DFT results

| crystal | symmetry | system | functional | remark | result | measured |
|---|---|---|---|---|---|---|
| open-framework Si (Si24) | - | - | r²SCAN + SOC | The undoped crystal's own electrons and holes change the coefficient by 10 μV/K or more up to 10¹⁹ per cm³ at 900 K, and the second set's often at heavier doping and lower temperature too. Those values hang on the gap, and on giving electrons and holes the same relaxation time. r2SCAN usually makes a gap too narrow. HSE06 gives these bands a gap of 1.03 eV | intrinsic Seebeck coefficient along the a axis at 600 K -100 μV/K; intrinsic Seebeck coefficient along the a axis at 900 K -88 μV/K; Seebeck tensor component S_bb at 600 K without doping 201 μV/K; Seebeck tensor component S_bb at 900 K without doping 117 μV/K | - |
| Ta3Ir4Zn | P4/mmm, no. 123 | - | DFT (r2SCAN) | - | density of states at the Fermi level 0.73 per eV per atom | - |
| tetragonal Ir3Si(101) covered by tetragonal CoPt(101) | - | - | r²SCAN+rVV10 | - | interface separation energy 4.67 J/m^2; shortest nearest-neighbor distance across the interface 2.48 Å; contact potential difference Φ(CoPt) − Φ(Ir3Si) -0.06 eV | - |
| cristobalite-like GeSe2 | I-42d | electrons | r²SCAN + SOC | - | maximum power factor divided by relaxation time at 300 K 6.6 ×10¹⁰ W/(m K² s); maximum power factor divided by relaxation time at 600 K 20 ×10¹⁰ W/(m K² s); maximum power factor divided by relaxation time at 900 K 40 ×10¹⁰ W/(m K² s) | - |
| YSc3C2S2 | P3m1, no. 156 | - | DFT (r2SCAN) | - | atomic volume 16.3 A^3/atom | - |
| ScCoC2 | P4/nmm, no. 129 | - | r²SCAN + SOC | The undoped crystal's own electrons and holes change the coefficient by 10 μV/K or more up to 10²⁰ per cm³ at 300 K, up to 10²¹ at 600 K and up to 10²¹ at 900 K, and the second set's often at heavier doping and lower temperature too. Those values, of which some even have their sign reversed, hang on the overlap, and on giving electrons and holes the same relaxation time. r2SCAN can close a real gap | intrinsic σ/τ at 300 K 160 ×10¹⁸ per Ω m s; intrinsic σ/τ at 600 K 160 ×10¹⁸ per Ω m s; intrinsic σ/τ at 900 K 170 ×10¹⁸ per Ω m s | - |
| Sr2NiZn4Ga3 | P-4m2, no. 115 | - | DFT (r2SCAN) | - | 450 nm reflectance 56 %; 550 nm reflectance 60 %; 633 nm reflectance 56 %; 650 nm reflectance 57 % | - |
| ZrRh2Cu | P4/mmm | - | DFT (r2SCAN) | - | per-atom electron population of the occupied Zr(4d) states 3.0; Zr 4d-band center vs. E_F (occupied states) -2.91 eV; per-atom electron population of the occupied Rh(4d) states 8.4; Rh 4d-band center vs. E_F (occupied states) -2.34 eV; per-atom electron population of the occupied Cu(3d) states 9.7; Cu 3d-band center vs. E_F (occupied states) -2.64 eV | - |
| La10Bi8O27 | P1, no. 1 | - | DFT (r2SCAN) | - | formation energy from the elements -2.66 eV per atom | - |
| (100)-oriented CaMnRhP2 surface | I-4m2, no. 119 | 3.9 Å slab | PBEsol+DMFT | - | largest long-lived d-shell local moment in the paramagnetic state 3.466 Bohr magnetons; largest instantaneous d-electron local moment 3.610 Bohr magnetons | - |
| hexagonal MgB2 | - | - | hybrid DFT (HSE06) | - | calculated bandgap 0.00 eV | band gap 0 eV (a metal, no gap) |
| Na6O(SO4)2 | Fm-3m, no. 225 | - | r²SCAN shifted to the HSE06 gap | - | threshold energy for direct absorption of 10 per micrometer 6.52 eV; α at 589 nm (direct transitions only) 0.00 per μm; ideal PCE at 0.5 μm absorber thickness (direct transitions only) 0.0 % | - |
| La2MnPd4Ge3 | P-4m2 | - | DFT (r2SCAN) | - | elastic constant C11 169 GPa; elastic constant C12 59.5 GPa; elastic constant C13 101 GPa; elastic constant C33 145 GPa; elastic constant C44 41.8 GPa; elastic constant C66 16.3 GPa | - |
| NaBa3BiO6 | R-3c, no. 167 | - | DFT (r2SCAN) | - | electron effective mass 0.63 m_e | - |
| La2Co3Ge5 | Ibam | - | DFT (r2SCAN) | - | V_zz(La) 2.05 ×10²¹ V/m²; La-site field-gradient asymmetry parameter 0.12; modulus of the lanthanum nuclear quadrupole coupling e²Qq/h 10.2 MHz; highest zero-field quadrupole resonance frequency of the La nuclei 2.18 MHz | - |
| GaVO4 | C2/m, no. 12 | antisite vanadium on the Ga sublattice | r²SCAN with HSE06 band edges | - | ZPL (h⁺ capture at q = +1) 2.34 eV; structural relaxation energy after a defect of charge +1 captures a hole 0.58 eV; mean energy of the phonons coupled to hole capture by a centre of charge +1 85 meV; lower limit of the Huang-Rhys parameter for hole capture at q = +1 6.8; classical barrier for nonradiative hole capture in charge state +1 1.34 eV; peak photon energy emitted if hole capture by the +1 charge state is radiative 1.76 eV | - |
| (11-20)-oriented CoSc7I12 surface | R-3, no. 148 | outermost layer I, subsurface I, I and Sc, from the bulk band edges | hybrid DFT (HSE06) | - | surface electron affinity χ 3.89 eV | - |
| CsK2TlCl4 | P2/m, no. 10 | - | hybrid DFT (HSE06) | - | bulk modulus 16 GPa | - |
| Rb5AgAs2 | P63/mmc, no. 194 | - | r²SCAN + SOC | - | spin-splitting energy ΔE (VB) 0.00 meV; valence-band spin-splitting strength α_v 0.00 eV Å; conduction band spin-splitting energy 0.00 meV; conduction-band spin-splitting coefficient α 0.00 eV Å | - |
| Li3MnO2F2 | Cc, no. 9 | - | r²SCAN+U | - | maximum altermagnetic spin splitting 0.76 eV; mean altermagnetic band splitting 0.301 eV; E(lowest non-altermagnetic order) − E(lowest altermagnetic order) 9.3 meV per magnetic atom | - |
| Cs2InV2F7 | I4/mmm, no. 139 | - | r²SCAN+U | - | magnetic moment per atom 0.00 μB per atom | - |
| Li3VF6 | Pna21 | - | r²SCAN+U | - | spin splitting between the valence band edges 3.38 eV; conduction band edge splitting ΔE_c between spin channels 1.24 eV | - |
| LaIr3Si7 | R-3c, no. 167 | - | DFT (r2SCAN) | - | per-atom electron population of the occupied La(5d) states 2.3; normalized first moment of the occupied La 5d projected density of states about the VBM -4.32 eV; per-atom electron population of the occupied La(4f) states 0.3; normalized first moment of the occupied La 4f projected density of states about the VBM -2.74 eV; per-atom electron population of the occupied Ir(5d) states 8.0; normalized first moment of the occupied Ir 5d projected density of states about the VBM -4.21 eV | - |
| Sc2YAl3N6 | P3m1, no. 156 | - | PET-MAD-S 1.6 (machine-learned potential) | - | softest optical mode frequency at q = 0 (negative if unstable) 101.9 cm^-1; lattice thermal conductivity (κ_xx + κ_yy + κ_zz)/3 at 300 K 9.324 W/m-K; lattice thermal conductivity perpendicular to the c axis at 300 K 9.338 W/m-K; c-axis phonon thermal conductivity κ_ph at T = 300 K 9.298 W/m-K; lattice thermal conductivity (κ_xx + κ_yy + κ_zz)/3 at 300 K with one isotope per element 9.326 W/m-K | - |